Computed values

1. Mn₂Cd₂SSe₃ (P1, triclinic), +1.2% uniaxial strain parallel to [001]: PBEsol atomic volume 24.9 Å³ per atom
2. L12 Pt₃Fe (Pm3̄m, cubic): revPBE atomic volume 15.1 Å³ per atom; vs experiment: volume 14.42 Å³/atom (diffraction)
3. AgAu4Bi (P6/mmm): r2SCAN atomic volume 19.8 Å³ per atom
4. Al₃Ni₄Mg (R3̄m, rhombohedral): r2SCAN atomic volume 12.1 Å³ per atom
5. Na2Rh (Fm-3m): PET-OMat-S (machine-learned potential) atomic volume 26.9 Å³ per atom
6. ordered PbTe₀.₅S₀.₅ (R3̄m, rhombohedral): r2SCAN atomic volume 30.5 Å³ per atom
7. ordered Cs₀.₇₅Li₀.₂₅Ge (Pnma, orthorhombic): r2SCAN atomic volume 35.5 Å³ per atom
8. SrAgIn2Sn (I4mm): HSE06 atomic volume 27.3 Å³ per atom
9. Ag3F4 (I-42d): r2SCAN atomic volume 13.5 Å³ per atom
10. titanium(III) oxide (Cc, monoclinic): r²SCAN+U atomic volume 10.8 Å³ per atom; vs experiment: Ti2O3 (R-3c): volume 10.44 Å³/atom (diffraction)
11. Ca2BiScS5 (Cmc21), at 6 GPa: r2SCAN atomic volume 21.4 Å³ per atom
12. Cu₄Co₃Nb₃ (P3m1, trigonal): PBEsol atomic volume 13.2 Å³ per atom
13. SnZrCs₂Te₄ (P2/c, monoclinic): r²SCAN+rVV10 atomic volume 37.8 Å³ per atom
14. LaIr3P (I4mm): r2SCAN atomic volume 17.4 Å³ per atom
15. ScNa₂SbSe₄ (P2/m, monoclinic): vdW-DF atomic volume 26.2 Å³ per atom
16. Ni₂BaSi (Pmmn, orthorhombic): MACE-MPA-0 (machine-learned potential) atomic volume 20.4 Å³ per atom
17. Pt₉Ti₂Zr (P4/mmm, tetragonal): r2SCAN atomic volume 15.5 Å³ per atom
18. Ba₂(C₂O₄)₂·7H₂O (C2/c, monoclinic): r²SCAN+rVV10 atomic volume 9.7 Å³ per atom
19. cubic PbTiO3 (Pm-3m): PET-OMAD-S (machine-learned potential) atomic volume 12.0 Å³ per atom; vs experiment: PbTiO3 (P4mm): volume 12.62 Å³/atom (298 K, diffraction)
20. Al₂Pd₅Y (I4/mmm, tetragonal): r2SCAN atomic volume 15.7 Å³ per atom
21. Ti₂SbS (R3m, rhombohedral): PBEsol atomic volume 17.2 Å³ per atom
22. AlO₄N (P1̄, triclinic): r²SCAN+rVV10 atomic volume 10.6 Å³ per atom
23. AlScSiO₅ (P1̄, triclinic): r2SCAN atomic volume 10.4 Å³ per atom
24. Al₂In₃N₄As (R3m, rhombohedral), -3% biaxial strain parallel to (101̄0): r2SCAN atomic volume 15.2 Å³ per atom
25. LaGaTe2 (P21/m): r²SCAN+rVV10 atomic volume 29.4 Å³ per atom
26. Ni₂GdP₂ (I4/mmm, tetragonal), -0.8% uniaxial strain parallel to [100]: PBEsol atomic volume 13.8 Å³ per atom
27. Ta3Nb2W (P21/m): r2SCAN atomic volume 17.6 Å³ per atom
28. TmHo₃Na₄Se₈ (R3̄m, rhombohedral): r²SCAN+rVV10 atomic volume 24.7 Å³ per atom
29. InAu (P2₁/m, monoclinic): PBEsol atomic volume 20.5 Å³ per atom
30. Zn₂LaBaSi₂ (P3̄m1, trigonal), -2% biaxial strain parallel to (0001): r²SCAN+D3(BJ)-ATM+SOC atomic volume 23.6 Å³ per atom
31. CuCo₄La (P6̄m2, hexagonal): r2SCAN atomic volume 14.6 Å³ per atom
32. V₂CaO₅ (Pmmn, orthorhombic): PBEsol atomic volume 12.2 Å³ per atom